Computed values

Crystal; Symmetry; Method; Mass enhancement by the Gutzwiller approximation; Electronic heat capacity coefficient γ by the Gutzwiller approximation, per formula unit [mJ/(mol K²)]; Root-mean-square local moment along one axis by the Gutzwiller approximation, on the most magnetic site [μB]; experiment
orthorhombic CaVO3; Pnma; r²SCAN+Gutzwiller; 1.13; 6.2; 1.52; Sommerfeld coefficient 9.25 mJ/(mol K²) (below 20 K, by heat-pulse calorimetry, on a polycrystal)